HSE run on As3GaIn5PSb2 (P1) finished: calculated Eg (direct) = 0.322 eV
HSE run on Ga4InP4Sb (R3m) finished: calculated Eg (direct) = 0.624 eV
DD-r2SCANH+SOC run on Br5CsMgRb2 (Immm), under biaxial strain of -0.75% in the (100) plane finished: calculated Eg (direct) = 6.811 eV
HISS run on C3Si2Ti (P3m1) finished: calculated Eg (direct) = 2.162 eV
non-SCC DFTB (tight binding) run on cubic BN, +2.4% [001] uniaxial strain, lateral dimensions fixed finished: calculated Eg (direct) = 8.582 eV [experiment: BN (hexagonal (h-BN), P63/mmc): smallest direct gap = 6.45 eV (film, doped, 300 K, photocurrent excitation spectroscopy)]
HSE06+D3(BJ) run on GaInTe3 (Cmc21) finished: calculated Eg (direct) = 1.089 eV
GW (G0W0 from r2SCAN) run on Cd5OTe4 (I-4m2), -3.6% uniaxial deformation along [001] finished: calculated Eg (direct) = 1.356 eV
r2SCAN+D4 run on AsO2 (Pnma), atomically thin sheet, 2-layer finished: calculated Eg (direct) = 4.140 eV
PBE0 run on InLi2SScSe3 (P1), in the Li2InAlSSe3 lattice finished: calculated Eg (direct) = 4.406 eV